Simulation summary

Within DFT-HSE06, Bi3In5S12 (C2/m) is found to have an ε_∞ of 8.44, a refractive index n of 2.90, a double refraction of 0.207, a normal-incidence reflectivity from ε_∞ of 0.238 and an electronic polarizability of 80.0 Å³ per formula unit. V_Se in AgGaP2Se6 (P-31c) (at the allowed chemical potentials that minimize its formation energy) was studied in r2SCAN+rVV10 with HSE06 band edges, where its E_f(q = 0, E_F = E_VBM) equals 0.54 eV and its E_f(q = -1, E_F = E_VBM) equals 2.19 eV. Sr2YSbO6 (P21/c) was studied in DFT-r2SCAN, where its stiffness coefficient c44 equals 79.2 GPa, its stiffness coefficient c55 equals 71.4 GPa, its stiffness coefficient c66 equals 89.0 GPa, its stiffness coefficient c15 equals -1.2 GPa, its stiffness coefficient c25 equals 5.3 GPa and its stiffness coefficient c35 equals -6.2 GPa. Electrons in the conduction band of Lu2O7Si2 (P21/c) was studied in HSE06+SOC, where its thermopower at 300 K for a doping level of 1e+18 cm⁻³ equals -392 μV K⁻¹, its thermopower at 300 K for a doping level of 1e+19 cm⁻³ equals -203 μV K⁻¹ and its thermopower at 300 K for a doping level of 1e+20 cm⁻³ equals -63 μV K⁻¹. Au_Ti in NTi2Zn MAX phase (6.25% Au substitution) was studied in DFT (LDA), where its N(E) within ~0.4 eV of E_F equals 0.554 states/eV per atom. Within r2SCAN+rVV10, rock-salt ScSb (Fm-3m) is found to have an imaginary part of the interband dielectric function at 3 eV of 14 and an imaginary part of the interband dielectric function at 5 eV of 6.8. Fd-3m LiZn(111) on R-3m Bi2Te3(0001) was studied in r2SCAN+rVV10, where its closest atomic contact across the interface equals 2.79 Å. the lanthanum nickel rhodium germanide La2Ni4RhGe3 (P-4m2) was studied in DFT-r2SCAN, where its mean Bader effective charge Q_B of La equals 1.54 e, its mean Bader effective charge Q_B of Ni equals -0.34 e, its mean Bader effective charge Q_B of Rh equals -0.61 e and its mean Bader effective charge Q_B of Ge equals -0.37 e. Within r2SCAN+rVV10 and r2SCAN, ordered CuIn0.5Al0.5Te2 (I-42m) is found to have a largest longitudinal piezoelectric stress constant of 0.03 C/m2, a longitudinal piezoelectric d constant maximised over direction of 0.4 pC/N, a largest shear piezoelectric modulus d of 1.2 pC/N, a magnitude of the piezoelectric charge constant under hydrostatic pressure of 0.0 pC/N, a longitudinal piezoelectric g constant maximised over direction of 4.0 mV m/N and a maximum k_t² of 0.0 %. Within DFT-r2SCAN, Sc6MnNi5 intermetallic (Pmma) is found to have a mean Bader effective charge Q_B of Sc of 1.46 e, a mean Bader effective charge Q_B of Mn of -0.77 e and a mean Bader effective charge Q_B of Ni of -1.59 e. HfMoCN (Pmn21) was studied in PET-MAD-S 1.6 (machine-learned potential), where its formation enthalpy equals -0.71 eV/atom. Within DFT-r2SCAN, As3GaO9 (Cc) is found to have a formation enthalpy of -1.38 eV/atom. Within r2SCAN+SOC, holes in the valence band of orthorhombic Li4S4Sn is found to have a thermopower at 900 K for a doping level of 1e+18 cm⁻³ of 754 μV K⁻¹, a thermopower at 900 K for a doping level of 1e+19 cm⁻³ of 556 μV K⁻¹, a thermopower at 900 K for a doping level of 1e+20 cm⁻³ of 360 μV K⁻¹ and a thermopower at 900 K for a doping level of 1e+21 cm⁻³ of 178 μV K⁻¹. the gold vanadium selenide AuVSe3 (P2/m) was studied in r2SCAN+rVV10 (remark: the magnetic order is undecided), where its max. atomic moment equals 1.32 μ_B, its magnetic polarization J equals 0.11 T, its modulus of the electron spin polarization P(E_F) equals 44 % and its ferromagnetic stabilization energy relative to the lowest competing magnetic order equals 0.0 meV per magnetic atom. Within TASK, LiO8Sb3 (P21/c) is found to have an electron effective mass of 0.36 mₑ. Within r2SCAN+U, CrMnO12P3Ti (R3c) (at 300 kelvin) is found to have a single-grain lattice thermal conductivity κ_l (a axis, 100 nm grain) of 2.5 W/mK, a b-axis lattice thermal conductivity of a single 100 nm grain of 2.5 W/mK and a phonon thermal conductivity in the c direction inside one 100 nm grain of 2.2 W/mK. Ag3GaO8P2 (C2/m) was studied in r2SCAN shifted to the HSE06 gap, where its static refractive index n(0) equals 1.87, its ε_∞ equals 3.51, its refractive index at 589 nm equals 1.90, its long-wavelength refractive-index anisotropy equals 0.021, its birefringence (λ = 589 nm) equals 0.023 and its Abbe number V_d equals 39. Within DFT-r2SCAN, the (201) face of Dy2Au2In intermetallic (P4/mbm) (terminated by Au over Dy) is found to have an E_surf of 1.06 J/m^2. Within r2SCAN+rVV10, amorphous Zr60La40 oxide (remark: a learned potential made the glass; this method failed its lab check; its conductivities tend to be low) is found to have an AF thermal conductivity at 300 K of 0.840 W/mK and a thermal diffusivity at 300 K of 0.364 mm²/s. YNiB2 (Amm2) was studied in PBEsol+DMFT, where its largest long-lived d-shell local moment in the paramagnetic state equals 0.054 μ_B, its highest instantaneous on-site magnetic moment of the d electrons equals 1.073 μ_B and its mass enhancement factor equals 1.095. Within r2SCAN+rVV10, UO2Cl2·H2O (P21/m) is found to have an electron effective mass of 7.20 mₑ. Within r2SCAN+rVV10 shifted to the HSE06 gap, the cesium sodium neptunium sulfide Cs3Na2NpS6 (C2/m) is found to have a static refractive index n(0) of 2.28, an ε_∞ of 5.22, a refractive index at 589 nm of 2.78, a long-wavelength refractive-index anisotropy of 0.020, a birefringence (λ = 589 nm) of 0.098 and a direct absorption onset at α = 1 μm⁻¹ of 1.93 eV. Within DD-RSH-CAM, S_O in R-Nb2O5 (C2/m) (lattice site 4i, frac. coords [0.15, 0, 0.51]) (remark: further charges may be stable) is found to have a charge-state transition level (0/4+) referenced to the VBM of 3.80 eV and a charge-state transition level (0/4+) under the CBM of 1.23 eV. Within DFT-r2SCAN, CaO4Te (I41/a) is found to have an electron effective mass of 0.46 mₑ. Within DFT-HSE06, RbCuAl(PO4)2 (P21/c) is found to have a maximum magnitude of the atomic-sphere moment μ(Cu) of 0.77 μ_B. The (210) face of zirconium lead telluride Zr6PbTe (Pm-3) was studied in r2SCAN+rVV10, where its E_surf equals 1.61 J/m^2. orthorhombic CaFeO3 was studied in a learned potential, quasi-harmonic to first order, on a structure that the potential relaxed and DFT didn't, where its direction-averaged linear CTE at 300 K (MLIP) equals 12.8 ppm/°C, its average coefficient of linear thermal expansion between 300 and 1000 K from a machine-learned interatomic potential equals 14.6 ppm/°C, its mean Grüneisen constant at 300 K using a machine-learned force field equals 1.99, its α_V K_T (300 K, ML potential) equals 6.39 MPa/K, its lattice thermal expansion coefficient (1/a)(da/dT) at 300 K with an ML potential equals 5.2 ppm/°C and its coefficient of thermal expansion in the b direction at 300 K calculated with a machine learning interatomic potential equals 15.3 ppm/°C. Within DFT-r2SCAN, the barium niobium oxide BaNb2O6 (Pmma) is found to have a cell volume per atom of 14.1 A^3/atom. As measured, BaNb2O6 (P21/c) has a volume of 13.86 Å³/atom (diffraction). Within r2SCAN+rVV10, C26H38N4O8P2 (P-1) is found to have a formation enthalpy of -0.39 eV/atom. the magnesium beryllium fluoride MgBe2F6 (P-31m) was studied in DFT (LDA) (remark: doubtful), where its hole effective mass m_h* harmonically averaged over directions equals 6.275 mₑ. B1 CsH was studied in DFT-HSE06, where its calculated lowest direct bandgap equals 3.22 eV and its calculated band gap in the presence of spin-orbit coupling equals 3.22 eV. In the lab, CsH (Fm-3m) shows a band gap of 4.4 eV (at zero pressure). Within DFT-r2SCAN, the calcium lanthanum silicide Ca2LaSi4 (Immm) is found to have a formation enthalpy of -0.65 eV/atom.